DFT results

HSE06 + SOC run on TaSeO₅ (P1, no. 1), n-type conduction finished: thermoelectric power at 900 K and a carrier density of 1e+18 cm⁻³ = -709 μV/K, thermoelectric power at 900 K and a carrier density of 1e+19 cm⁻³ = -510 μV/K, thermoelectric power at 900 K and a carrier density of 1e+20 cm⁻³ = -314 μV/K, thermoelectric power at 900 K and a carrier density of 1e+21 cm⁻³ = -131 μV/K
r²SCAN run on Mn₃Co₈Si₅ (Pm-3m, no. 221) finished: average volume per atom = 11 Å^3/atom
optPBE-vdW run on Sr₂AlNbO₆ (I4/m, no. 87) (remark: doubtful) finished: theoretical Eg (direct) = 3.019 eV
r²SCAN run on YAu₄Sb (F-43m, no. 216) finished: Re(ε) at 633 nm = 7.9, ε2 at 633 nm = 34
WC run on Fe₂NiPt (P4/mmm, no. 123) (remark: doubtful: it includes the strain energy of another functional's geometry) finished: mixing enthalpy with respect to P4/mmm FePt and P4/mmm FeNi = -16.32 meV per atom
r²SCAN run on Mg2Si2As3P (C2), (100) surface, ending in half a plane of As over MgSi finished: filled surface-state position with respect to the VB maximum = 0.55 eV, unoccupied surface-state position below the conduction band edge = 0.46 eV, tensile surface stress τ averaged over in-plane directions = 1.1 N/m
HSE run on TiVO₄ (0 0 1) surface (C2/m, no. 12), 12.3 Å film finished: surface energy per unit area = 0.7 J m⁻²
r²SCAN run on TaIrSi (Pnma) finished: average volume per atom = 15 Å^3/atom [experiment: volume = 14.64 Å³/atom (diffraction)]
r²SCAN run on Al (Pm-3n) finished: CIELAB lightness L* = 97, CIE 1976 a* coordinate = 0.00, color parameter b* = 0.00, C* value in CIELAB color space = 0.00
r2SCAN+U run on CaV4O4(PO4)4 (P-1) finished: linear pressure coefficient of Eg = -15.4 meV/GPa, theoretical band gap volume deformation potential = 1.73 eV, theoretical dE_g^dir/d ln V = 0.47 eV, log-log slope of magnetic moment versus volume = 0.14, bulk modulus B = 112 GPa
GGA-PBEsol run on Zr₅Fe₄Rh (1 1 0) surface (P4/mmm, no. 123), 6.7 Å film finished: theoretical electronic band gap = 0.0 eV
r²SCAN run on FeTiTe (F-43m) finished: conduction-band effective mass = 0.74 m_0
r2SCAN shifted to the HSE06 gap run on LiSr₃NbO₆ (R-3c, no. 167) finished: long-wavelength index of refraction = 1.94, ion-clamped dielectric constant = 3.76, real refractive index (589 nm) = 1.98, long-wavelength birefringence = 0.004, birefringence at a wavelength of 589 nm = 0.006, Abbe number = 32
r²SCAN run on Ti₄GeSe₈ (R-3m, no. 166) finished: ⟨V_Bader⟩(Ti) = 10.0 Å³, ⟨V_Bader⟩(Ge) = 16.5 Å³, ⟨V_Bader⟩(Se) = 30.0 Å³
r²SCAN run on AgSnTeO6 (C2/c) finished: Bader partial charge averaged over Ag sites = 1.14 e, Bader partial charge averaged over Sn sites = 2.58 e, Bader partial charge averaged over Te sites = 3.39 e, Bader partial charge averaged over O sites = -1.19 e
r²SCAN run on Y₅Ir₂O₁₂ (0 0 1) surface (C2/m, no. 12), YO₂-terminated, with 2 O beneath and, on the other side, Y-terminated, with 2 O beneath finished: average surface energy of the two slab faces = 1.30 J m⁻², mean tensile surface stress τ (in-plane average) = 0.1 N/m